Simulation summary

compound & symmetry & case & method & result & experiment \\
\hline
C$_{4}$H$_{4}$N$_{2}$O$_{3}$ & P$\bar{1}$ & under an applied pressure of 3 GPa & HSE06+D3 & unit-cell edge length a 4.391 Å; length of lattice vector b 6.871 Å; c 6.924 Å; volumetric mass density 2.051 g cm⁻³; average distance from each atom to its closest neighbor 1.121 Å; shortest N–neighbor distance in the first coordination shell 1.034 Å & C4H4N2O3 (P-1): a = 4.62, b = 7.049, c = 7.345 Å (single crystal, 150 K, single-crystal X-ray diffraction, on the paper's own axes) \\
CdHg2Zn2Se5 & I-4m2 & -2% biaxial strain in the (001) plane & r2SCAN & unit-cell edge length a 4.110 Å; c 30.94 Å; volumetric mass density 6.604 g cm⁻³; average distance from each atom to its closest neighbor 2.552 Å; shortest Hg–neighbor distance in the first coordination shell 2.654 Å; maximum distance from Hg to its first-shell neighbors 2.657 Å & - \\
PbNbNO$_{2}$ & P4/mmm & under an applied pressure of 12 GPa & r2SCAN & unit-cell edge length a 3.955 Å; c 4.060 Å; volumetric mass density 9.051 g cm⁻³; average distance from each atom to its closest neighbor 2.152 Å; shortest N–neighbor distance in the first coordination shell 2.030 Å; maximum distance from N to its first-shell neighbors 2.030 Å & - \\
tetragonal PbO & - & +2% uniaxial strain parallel to [110] & r2SCAN+rVV10 & unit-cell edge length a 4.021 Å; c 4.927 Å; volumetric mass density 9.310 g cm⁻³; average distance from each atom to its closest neighbor 2.325 Å; shortest Pb–neighbor distance in the first coordination shell 2.325 Å; maximum distance from Pb to its first-shell neighbors 2.325 Å & unstrained PbO (litharge (tetragonal), P4/nmm): density 9.3 g/cm³; unstrained PbO (α-PbO litharge, tetragonal, P4/nmm): a = 3.98, c = 5.023 Å \\
SrRuTeO6 & P312 & -2.25% biaxial strain in the (0001) plane & HSE06 & unit-cell edge length a 5.101 Å; c 5.501 Å; volumetric mass density 5.522 g cm⁻³; average distance from each atom to its closest neighbor 1.990 Å; shortest O–neighbor distance in the first coordination shell 1.916 Å; maximum distance from O to its first-shell neighbors 1.968 Å & - \\
aluminum tin telluride (Al$_{2}$SnTe) & I$\bar{4}$2d & - & r2SCAN & unit-cell edge length a 6.224 Å; c 12.51 Å & - \\
Dy-Ru-Ni compound DyRuNi & Imma & -1.2% (100) biaxial strain & PBEsol & unit-cell edge length a 5.077 Å; length of lattice vector b 5.024 Å; c 7.355 Å; volumetric mass density 11.41 g cm⁻³; average distance from each atom to its closest neighbor 2.672 Å; shortest Ni–neighbor distance in the first coordination shell 2.512 Å & - \\
F & Fmmm & under an applied pressure of 2 GPa & HSE06+D3 & unit-cell edge length a 3.031 Å; length of lattice vector b 4.965 Å; c 7.006 Å; volumetric mass density 2.394 g cm⁻³; average distance from each atom to its closest neighbor 1.388 Å; shortest F–neighbor distance in the first coordination shell 1.388 Å & F2 (solid) at ambient pressure: density 1.9 g/cm³ \\
Hf2NbMo3 & R-3m & - & r2SCAN & unit-cell edge length a 5.350 Å; c 13.31 Å & - \\
V-Mo compound V$_{4}$Mo & R$\bar{3}$m & under an applied pressure of 4 GPa & r2SCAN & unit-cell edge length a 4.228 Å; c 13.02 Å; volumetric mass density 7.408 g cm⁻³; average distance from each atom to its closest neighbor 2.564 Å; shortest V–neighbor distance in the first coordination shell 2.549 Å; maximum distance from V to its first-shell neighbors 3.027 Å & - \\
Li$_{2}$TiGeO$_{5}$ & P4/nmm & - & revPBE+D3 & unit-cell edge length a 6.619 Å; c 4.422 Å & a = 6.611, c = 4.437 Å (X-ray powder diffraction) \\
scandium indium nitride (Sc$_{4}$In$_{3}$N$_{7}$) & R3m & -1.5% uniaxial strain parallel to [0001] & r2SCAN & unit-cell edge length a 3.250 Å; c 54.18 Å; volumetric mass density 6.256 g cm⁻³; average distance from each atom to its closest neighbor 2.265 Å; shortest Sc–neighbor distance in the first coordination shell 2.240 Å; maximum distance from Sc to its first-shell neighbors 2.269 Å & - \\
Sc-Ti-V-Ni compound Sc$_{4}$TiVNi$_{6}$ & C2/m & under an applied pressure of 10 GPa & r2SCAN & unit-cell edge length a 8.280 Å; length of lattice vector b 5.974 Å; c 6.996 Å; volumetric mass density 6.337 g cm⁻³; average distance from each atom to its closest neighbor 2.450 Å; shortest Ti–neighbor distance in the first coordination shell 2.399 Å & - \\
ThMn12-type TiBe$_{12}$ & - & - & revPBE & unit-cell edge length a 7.371 Å; c 4.186 Å & a = 7.35, c = 4.19 Å (powder diffraction) \\
Mg$_{2}$SnSiN$_{4}$ & I$\bar{4}$2m & under an applied pressure of 8 GPa & r2SCAN & unit-cell edge length a 4.448 Å; c 9.330 Å; volumetric mass density 4.524 g cm⁻³; average distance from each atom to its closest neighbor 1.856 Å; shortest N–neighbor distance in the first coordination shell 1.746 Å; maximum distance from N to its first-shell neighbors 1.746 Å & - \\
V-Ni-Ga compound VNi$_{2}$Ga & I4/mmm & W on the vanadium site, 1/8 substitution & PBEsol & unit-cell edge length a 3.924 Å; avg. dopant–NN distance (14 neighbors) 2.674 Å; ΔV/V (per-atom volumes) 0.885 % & - \\
neptunium selenide (Np$_{2}$Se$_{5}$) & P4$_{2}$/nmc & Sb on the Se site (4-fold site), dopant: Sb, 5% & PBEsol & unit-cell edge length a 5.417 Å; c 10.35 Å; avg. dopant–NN distance (4 neighbors) 2.992 Å; ΔV/V (per-atom volumes) 1.127 % & - \\
Ce-Ga compound CeGa & Cmcm & -1% (001) biaxial strain & PBEsol & unit-cell edge length a 4.246 Å; length of lattice vector b 10.92 Å; c 4.101 Å; volumetric mass density 7.332 g cm⁻³; average distance from each atom to its closest neighbor 2.820 Å; shortest Ga–neighbor distance in the first coordination shell 2.572 Å & CeGa (Cmcm): a = 4.473, b = 11.339, c = 4.201 Å (on the paper's own axes) \\
rhombohedral LaAlO3 & R-3c & B substituting for Al, 1 in 8 & r2SCAN & unit-cell edge length a 5.411 Å; c 13.11 Å; avg. dopant–NN distance (6 neighbors) 2.042 Å; ΔV/V (per-atom volumes) 0.839 % & - \\
scandium thallium tin bromide (ScTlSnBr$_{6}$) & P312 & +0.75% uniaxial strain parallel to [1$\bar{1}$00] & r2SCAN & unit-cell edge length a 7.390 Å; c 6.965 Å; volumetric mass density 4.299 g cm⁻³; average distance from each atom to its closest neighbor 2.772 Å; shortest Sc–neighbor distance in the first coordination shell 2.664 Å; maximum distance from Sc to its first-shell neighbors 2.668 Å & - \\
SrSiO3 & Pm-3m & Ge substituting for Si, 1 in 8 & r2SCAN & unit-cell edge length a 3.676 Å; avg. dopant–NN distance (6 neighbors) 1.896 Å; ΔV/V (per-atom volumes) 1.501 % & - \\
zinc blende CdS & F$\bar{4}$3m & - & LDA & unit-cell edge length a 5.758 Å & a = 5.82 Å (zincblende, synthetic) \\
villiaumite (NaF) & - & - & revPBE & unit-cell edge length a 4.802 Å & a = 4.633 Å (cubic, 298 K, asymmetric X-ray film method) \\
dwornikite (NiSO$_{4}$·H$_{2}$O) & - & - & PBE & unit-cell edge length a 6.771 Å; length of lattice vector b 7.833 Å; c 7.508 Å; ∠(a, c) 116.20 deg & a = 6.829, b = 7.605, c = 7.463 Å (monoclinic kieserite type (alpha), single crystal, 293 K, C2/c setting, single-crystal XRD, on the paper's own axes) \\
L21 Co$_{2}$FeAl & - & Zn on the Fe site, 1/8 substitution & r2SCAN & unit-cell edge length a 5.663 Å; avg. dopant–NN distance (8 neighbors) 2.485 Å; ΔV/V (per-atom volumes) 0.224 % & - \\
InAlPAs & Pmm2 & at 6 GPa & PBEsol & unit-cell edge length a 3.973 Å; length of lattice vector b 4.001 Å; c 5.618 Å; volumetric mass density 4.605 g cm⁻³; average distance from each atom to its closest neighbor 2.391 Å; shortest P–neighbor distance in the first coordination shell 2.340 Å & - \\
Sr$_{2}$BiSbO$_{4}$BrCl & Pm & under an applied pressure of 2 GPa & HSE06 & unit-cell edge length a 6.813 Å; length of lattice vector b 4.181 Å; c 7.725 Å; volumetric mass density 5.336 g cm⁻³; average distance from each atom to its closest neighbor 2.306 Å; shortest Cl–neighbor distance in the first coordination shell 2.951 Å & - \\
rubidium sodium phosphide (Rb$_{2}$NaP) & P6$_{3}$/mmc & +1.5% (0001) biaxial strain & HSE06 & unit-cell edge length a 5.374 Å; c 11.09 Å; volumetric mass density 2.692 g cm⁻³; average distance from each atom to its closest neighbor 3.343 Å; shortest Rb–neighbor distance in the first coordination shell 3.583 Å; maximum distance from Rb to its first-shell neighbors 3.754 Å & - \\
CdSiP$_{2}$ & I$\bar{4}$2d & - & r2SCANh & unit-cell edge length a 5.686 Å; c 10.465 Å & a = 5.679, c = 10.431 Å (chalcopyrite, 298 K) \\
ZnAlSiN$_{3}$ & P1 & - & r2SCAN & unit-cell edge length a 4.967 Å; length of lattice vector b 5.370 Å; c 5.375 Å & - \\
K-Au-Bi compound K$_{2}$AuBi & Cmcm & Zn on the Au site, dopant: Zn, 25% & r2SCAN & unit-cell edge length a 10.69 Å; length of lattice vector b 8.251 Å; c 6.389 Å; avg. dopant–NN distance (2 neighbors) 2.686 Å; ΔV/V (per-atom volumes) -0.789 % & - \\
tantalum nickel sulfide (Ta$_{2}$NiS$_{5}$) & Cmcm & - & HSE06+D3 & unit-cell edge length a 3.376 Å; length of lattice vector b 11.721 Å; c 14.943 Å & a = 3.415, b = 12.146, c = 15.097 Å (orthorhombic, earlier experimental structure determination, on the paper's own axes) \\